Computed values

| Formula | Space group | Case | Theory | Remark | Result | experiment |
|---|---|---|---|---|---|---|
| scandium gallium oxide (Sc3GaO6) | R-3, rhombohedral | calculated at 300 K | DFT-r2SCAN | - | median MFP of heat-carrying phonons 63 nm; median group velocity of heat-carrying phonons 4.2 km/s; median lifetime of heat-carrying phonons 14 ps | - |
| In2Al3As3P2 | R3m, rhombohedral | - | DFT-PBEsol | without LO-TO splitting | highest optical phonon frequency at Γ 441 cm⁻¹ | - |
| RbCu3Ni4(P2O6F)(P2O7)3 | P1, triclinic | - | r2SCAN+U | the magnetic order is undecided | net magnetization 0.02 Bohr magnetons per atom | - |
| potassium calcium bismuth antimonide (K2Ca2BiSb) | P4mm, tetragonal | - | r2SCAN+rVV10 | - | formation enthalpy -0.92 eV per atom | - |
| Sr2SbO2Te2 | C2/m, monoclinic | - | r2SCAN+rVV10 | - | unscreened plasma frequency 2.09 eV; root-mean-square Fermi velocity 4.73 ×10⁵ m/s; ρ·λ 54.1 ×10⁻¹⁶ Ω m²; minimum plasma frequency 0.43 eV; largest intraband plasma frequency 3.26 eV; ρ0λ along the best axis 22.6 ×10⁻¹⁶ Ω m² | - |
| Ca2MnI6 | R-3 | - | r2SCAN+rVV10 | - | c44 5.44 GPa; maximum local spin moment 4.492 μB; Poisson's ratio from the Hill-averaged bulk and shear moduli 0.262 | - |
| yttrium chromium molybdenum oxide (YCr2MoO6) | R3, rhombohedral | - | DFT-HSE06 | - | calculated smallest direct band-gap energy Eg,dir 3.55 eV | - |
| Ba2Mn(HPO4)2(H2PO4)2 | P21/c, monoclinic | - | r2SCAN+U | - | Curie–Weiss θ -1.6 K | - |
| K on Si(110) | - | - | DFT-r2SCAN | - | interfacial energy γ 0.731 J/m^2 | - |
| Cu2CrSiSe4 | Pmn21, orthorhombic | biaxial ε∥ = +2.4%, (100) plane | vdW-DF2 | - | net magnetization 0.50 Bohr magnetons per atom | - |
| CuAgIn intermetallic | Pnma, orthorhombic | - | DFT-r2SCAN | - | 5p orbital population per In atom (occupied states) 2.6; EF-referenced center of mass of the occupied In 5p partial DOS -3.60 eV | - |
| scandium niobium antimonide (ScNbSb) | I4/mmm, tetragonal | - | DFT-r2SCAN | - | spectral width of the hyperbolic regime 0.00 eV; mean imaginary part of the interband dielectric function from 800 to 2500 nm 32 | - |
| Au3InGa7 intermetallic | R-3c, rhombohedral | - | DFT-r2SCAN | - | unscreened plasma frequency 4.97 eV; root-mean-square Fermi velocity 6.90 ×10⁵ m/s; ρ·λ 14.7 ×10⁻¹⁶ Ω m²; minimum plasma frequency 4.89 eV; largest intraband plasma frequency 5.01 eV; ρ0λ along the best axis 14.3 ×10⁻¹⁶ Ω m² | - |
| C10H15N3O8 | P1, triclinic | under an applied pressure of 4 GPa | HSE06+D3 | - | calculated electronic band gap 5.58 eV | - |
| molybdenum ruthenium silicide (MoRu5Si4) | P4/mmm, tetragonal | - | MACE-MPA-0 (machine-learned potential) | - | bulk modulus B 307 GPa | - |
| SrSc4Pt5 intermetallic | P4/mmm, tetragonal | - | DFT-r2SCAN | - | Re εr at 633 nm wavelength -8.2; ε2 at 633 nm 8.4 | - |
| β-trisilicon tetranitride | P63/m, hexagonal | biaxial ε∥ = +0.5%, (0001) plane | DFT (LDA) | - | mean atomic volume 10.3 A^3/atom | unstrained Si3N4 (P63/m): volume = 10.42 Å³/atom (diffraction) |
| Ba3SiO5(112) [I4/mcm]/PbTi3O7(100) [P21/m] interface | - | - | r2SCAN+rVV10 | - | work of interfacial separation 0.89 J/m^2; minimum interfacial distance 2.19 Å; potential step due to the interface dipole -1.81 eV | - |
| silver potassium rubidium fluoride (AgK2Rb2F5) | C2/m, monoclinic | - | DFT-PBEsol | - | min. optical phonon freq. at Γ (imag. as negative) 45.62 cm⁻¹; average electronic part of the relative permittivity 2.350; isotropically averaged refractive index n(λ → ∞) 1.533 | - |
| Rh3PtSn intermetallic | P-1, triclinic | - | DFT-r2SCAN | - | net μ_spin (SOC) 0.53 μB per formula unit | - |
| sodium platinum oxide (NaPt3O4) | Pm-3n, cubic | n-type carriers | r2SCAN + SOC | The undoped crystal's own electrons and holes change the coefficient by 10 μV/K or more up to 10²¹ per cm³ at 300 K, up to 10²¹ at 600 K and up to 10²¹ at 900 K, and the second set's often at heavier doping and lower temperature too. Those values, of which some even have their sign reversed, hang on the overlap, and on giving electrons and holes the same relaxation time. r2SCAN can close a real gap | thermoelectric power (TEP) at 900 K with doping of 1e+18 per cubic centimetre 11 μV K⁻¹; thermoelectric power (TEP) at 900 K with doping of 1e+19 per cubic centimetre 11 μV K⁻¹; thermoelectric power (TEP) at 900 K with doping of 1e+20 per cubic centimetre 11 μV K⁻¹; thermoelectric power (TEP) at 900 K with doping of 1e+21 per cubic centimetre 17 μV K⁻¹ | - |
| C2H6O2 | P212121, orthorhombic | H vacancy (V_H), Wyck. 4a, frac. coords. 0.12 0.12 0.32 | r2SCAN+rVV10 with HSE06 band edges | - | ZPL position for electron capture by a center of charge +1 4.12 eV; relaxation energy for electron capture in charge state +1 1.91 eV; ⟨ħω⟩ (e⁻ capture, initial q = +1) 112 meV; classical barrier for nonradiative electron capture in the +1 charge state 0.64 eV; emission peak energy for radiative electron capture in charge state +1 2.21 eV; emission FWHM at 300 K for electron capture in charge state +1 1.10 eV | - |
| Zr2Pd4Au3 intermetallic | C2/m, monoclinic | - | DFT-r2SCAN | - | Re εr at 633 nm wavelength 9.5; ε2 at 633 nm 21 | - |
| LaYO2Se | P21/m, monoclinic | n-type carriers | r2SCAN + SOC | - | thermoelectric power (TEP) at 600 K with doping of 1e+18 per cubic centimetre -647 μV K⁻¹; thermoelectric power (TEP) at 600 K with doping of 1e+19 per cubic centimetre -449 μV K⁻¹; thermoelectric power (TEP) at 600 K with doping of 1e+20 per cubic centimetre -257 μV K⁻¹; thermoelectric power (TEP) at 600 K with doping of 1e+21 per cubic centimetre -106 μV K⁻¹ | - |